At the mBEEF level, tetragonal LaIrGa$_{3}$ (I4mm, no. 107) shows a theoretical E$_{gap}$ of 0.00 eV.
At the HSE06+D3 level, trigonal LuAlTeS$_{2}$ (P-3m1, no. 164) shows a theoretical E$_{gap}$ of 2.57 eV.
According to DFT (PBEsol), rhombohedral La$_{2}$Rh (R-3m, no. 166) has a theoretical E$_{gap}$ of 0.00 eV.
At the TPSSh level, tetragonal ordered Ba$_{0.5}$Ca$_{0.5}$Te (P4/mmm, no. 123) shows a theoretical E$_{gap}$ of 2.19 eV.
At the r2SCAN meta-GGA level, tetragonal DyPd4Si3 (#123) (remark: 4f levels left out) shows a theoretical E$_{gap}$ of 0.00 eV.
At the DD-RSH-CAM level, tetragonal ordered Sr$_{0.5}$Ca$_{0.5}$F$_{2}$ (P4/mmm, no. 123) (biaxial ε$_{∥}$ = -2%, (001) plane) shows a theoretical E$_{gap}$ of 13.17 eV.
According to HSE06 hybrid DFT, trigonal MgHg$_{5}$SeTe$_{5}$ (P3m1, no. 156) has a theoretical E$_{gap}$ of 0.20 eV.
At the HSE06 hybrid DFT level, tetragonal AgCuIn$_{2}$Te$_{4}$ (I-4, no. 82) shows a theoretical E$_{gap}$ of 0.97 eV.
At the HSE06 hybrid DFT level, monoclinic PbAc$_{2}$CoO$_{6}$ (P2$_{1}$/c, no. 14) shows a theoretical E$_{gap}$ of 2.16 eV.
According to PBE0, orthorhombic Ca$_{3}$GeF$_{2}$ (Cmcm, no. 63) (constrained to the Ca$_{3}$SnF$_{2}$ lattice) has a theoretical E$_{gap}$ of 1.70 eV.
According to PBEsol+DMFT, cubic CrGa (Fd-3m, no. 227) has a theoretical E$_{gap}$ of 0.00 eV.
According to HSE06 hybrid DFT, monoclinic KCdBe$_{2}$F$_{8}$ (C2/m, no. 12) has a theoretical E$_{gap}$ of 2.73 eV.
At the r2SCAN meta-GGA level, tetragonal HfV$_{2}$Al$_{4}$ (I4/mmm, no. 139) shows a theoretical E$_{gap}$ of 0.00 eV.
At the r2SCAN meta-GGA level, BaCa4Cu2N4 (P4/ncc) shows a theoretical E$_{gap}$ of 0.44 eV.
According to HSE06 hybrid DFT, tetragonal Cs$_{4}$InCl$_{5}$ (I4, no. 79) has a theoretical E$_{gap}$ of 4.38 eV.
According to HSE06 hybrid DFT, a (11-20)-oriented trigonal BaPtTeO$_{6}$ surface (P312, no. 149) (film thickness 5.3 Å) (remark: doubtful: the cells may differ in a second way, such as a distortion that only some of them made, so their differences needn't come from the stated change) has a theoretical E$_{gap}$ of 1.56 eV.
According to HSE06 hybrid DFT, rhombohedral CdInAsTe (R3m, no. 160) has a theoretical E$_{gap}$ of 0.38 eV.
At the r2SCAN+rVV10 level, Tl2ZrS3 (P21/m) shows a theoretical E$_{gap}$ of 1.03 eV.
At the HSE06 hybrid DFT level, Na2Fe2Ru2O9 (P-3c1) shows a theoretical E$_{gap}$ of 2.41 eV.
According to r2SCAN meta-GGA, the (11-20) surface of Pt2PdGe4 (R-3m) (6.0 Å film) has a theoretical E$_{gap}$ of 0.00 eV.
According to HSE06 hybrid DFT, monoclinic SrCa$_{5}$S$_{6}$ (C2/m, no. 12) has a theoretical E$_{gap}$ of 3.42 eV.
According to r2SCAN meta-GGA, hexagonal ZrIrSb (P-62m, no. 189) has a theoretical E$_{gap}$ of 0.00 eV. In the lab, ZrIrSb (F-43m) shows an optical gap of 1.9 eV (diffuse reflectance).
At the HSE06 hybrid DFT level, Cs2Rb3OsO6 (C2/m) shows a theoretical E$_{gap}$ of 1.29 eV.
According to r2SCAN+rVV10, RbAgLa2Br8 (P2/m) has a theoretical E$_{gap}$ of 2.93 eV.